With PBEsol, we obtain for Zn3MoO6 [R3, #146] an E_f of -1.63 eV atom⁻¹.
Calculations on RbAlBr4 [Pnma, #62] with r2SCAN+rVV10 yield an E_f of -1.58 eV atom⁻¹.
Calculations on a germanium-on-arsenic substitution in orthorhombic silicon diarsenide (4h position, fractional coordinates 0.1, 0.61, 0.5) with r2SCAN+rVV10 with HSE06 band edges yield a PL FWHM (300 K, electron capture, initial charge 0) of 0.28 eV.
With DD-RSH-CAM+SOC, we obtain for Li2PbBr4 [C2/m, #12] a calculated smallest valence-to-conduction band gap at the same k-point of 4.897 eV.
With LDA, we obtain for 1T-vanadium ditelluride [P-3m1, #164] ((0001) biaxial strain, ε = -3%) (remark: doubtful; without LO-TO splitting) a maximum zone-center phonon frequency (no LO-TO splitting) of 322 cm-1.
With r2SCAN+rVV10 shifted to the HSE06 gap, we obtain for ordered SrSn0.5Ge0.5Te2 [P2/m, #10] a calculated excess of the optical onset over the energy gap of 0.26 eV, a threshold energy for direct absorption of 10 per micrometer of 2.19 eV, a direct-transition absorption coefficient α(589 nm) of 6.1 per μm and an ideal solar cell efficiency η (thickness L = 0.5 μm, direct absorption) of 21.6 %.
With r2SCAN+rVV10, we obtain for Cs4Sc3NpSe8 [R-3m] an energy separation between the spin-up and spin-down valence band maxima of 1.30 eV and an E_CBM(opposite spin) − E_CBM of 0.08 eV.
With r²SCAN, we obtain for LiPt [P-6m2, #187] an ω_p of 7.14 eV, a root-mean-square Fermi velocity of 9.66 ×10⁵ m/s, a λ × ρ_0 of 9.62 ×10⁻¹⁶ Ω m², a plasma frequency along the direction where it is lowest of 3.43 eV, a highest plasma frequency ω_p in any direction of 8.40 eV and a resistivity × MFP along the best axis of 7.10 ×10⁻¹⁶ Ω m².
Calculations on ThCr2Si2-type BaZn2As2 with r²SCAN yield a V_zz at the Ba nucleus of -1.10 ×10²¹ V/m², an electric field gradient asymmetry η at the barium nucleus of 0.00, a magnitude of e²qQ/h at the Ba site of 6.26 MHz, a frequency of the uppermost Ba NQR line of 3.13 MHz, a V_zz at the Zn nucleus of -0.44 ×10²¹ V/m² and an electric field gradient asymmetry η at the zinc nucleus of 0.00.
With r2SCAN+rVV10, we obtain for CuTe(001) [Pmmn]/KLaTe2(0001) [R-3m] (remark: this method failed a lab check: work of separation) a work of separation of 0.30 J m⁻².
With r2SCAN+rVV10, we obtain for 1T-chromium disulfide a shear modulus of 30.0 GPa, an elastic modulus of 76.5 GPa, a transverse contraction ratio of 0.27, a mass per unit volume of 3.73 g/cm3, a B of 51.8 GPa and an A_U of 1.4.
With r²SCAN, we obtain for WNi3P12 [R-3] an E_f of -0.25 eV atom⁻¹.
With PET-OMAD-S (machine-learned potential), we obtain for AgRhGeS4 [Imma, #74] an atomic volume of 18.4 Å3/atom.
With r²SCAN, we obtain for the (11-20) surface plane of ordered Hf0.5Zr0.5Sb0.5As0.5 [P-3m1, #164] (5.8 Å thick layer) a nearest-neighbor distance averaged over all atoms of 2.632 angstrom, a film thickness (nucleus to nucleus) of 4.417 angstrom and a shortest nearest-neighbor distance of 2.524 angstrom.
Calculations on Rb2SrCaF6 [P21/c] with r²SCAN yield an electron effective mass of 0.52 mₑ.
With r2SCAN+rVV10, we obtain for melt-quenched amorphous (Al2O3)0.19(ZrO2)0.345(HfO2)0.321(TiO2)0.143 (remark: a learned potential made the glass) a mass density ρ_m of 5.920 g/cm3, a Young's modulus E of 150.578 GPa, an average coordination number of the cations of 5.786, a bond length (mean) of 2.021 angstrom and an energy of formation ΔE_f of -3.497 eV atom⁻¹.
With r²SCAN, we obtain for a random alloy of Zn0.75Mg0.25Al2O4 [Fd-3m] an atomic volume of 9.4 Å3/atom.
With r2SCAN with HSE06 band edges, we obtain for a film of NiAl on GaN(000-1) (remark: this method failed its lab check) an electron Schottky barrier of 0.38 eV and a hole Schottky barrier of 2.77 eV.
Calculations on R-3m B6P(01-12) on I-42d CuGaS2(101) with r2SCAN+rVV10 yield a work of separation of 1.98 J m⁻², a minimum distance across the interface d_min of 1.83 angstrom and an interface dipole of -0.136 eV.
With r²SCAN, we obtain for Pb5V3O12F [P6_3/m, #176] a calculated lowest direct energy gap with spin–orbit effects of 3.19 eV.
With r²SCAN, we obtain for Cd2SnGeN4 [Pmn21] a mass per unit volume of 6.86 g/cm3, an energy relative to competing phases of 94 meV/atom and a cohesive energy per atom of 3.52 eV atom⁻¹.
Calculations on RbNb(AsO4)2 [C2/m] with HSE06 yield a calculated band gap of 4.12 eV.
Calculations on gallium telluride (GaTe) [R3m, #160] (T/K = 300) with r2SCAN+rVV10 yield a κ_lat (a axis) of 17 W/m-K, a phonon thermal conductivity along b of 17 W/m-K and a c-axis phonon thermal conductivity k_ph of 1.5 W/m-K. In experiments on GaTe (C2/m), the thermal conductivity is 8 W/(m K) (single crystal, 300 K, laser flash).
With HSE06, we obtain for KCaCd2F8 [Pmmm] a calculated E_g (direct) of 2.63 eV.